DFT results

crystal & symmetry & case & functional & remark & result & experimental value \\
\hline
AgBiP2S6 & P-1 & - & r2SCAN & it relaxed far from the starting structure & lattice constant a 6.456 Å; b lattice parameter 7.349 Å; c-axis lattice parameter 9.812 Å; unit cell angle ∠(b, c) 93.89 °; angle between the a and c axes 90.29 °; γ 96.14 ° & a = 6.383, b = 7.144, c = 9.537 Å (single crystal, 298 K, single-crystal X-ray diffraction, on the paper's own axes) \\
Sc2CF2 & R-3m & biaxial ε∥ = +2.25%, (0001) plane & HSE06+D3 & - & lattice constant a 3.335 Å; c-axis lattice parameter 21.37 Å; density ρ 3.385 g/cc; average nearest-neighbor distance 2.236 Å; minimum first-shell distance around C 2.293 Å; longest C–X distance (X = first-shell neighbor) 2.293 Å & - \\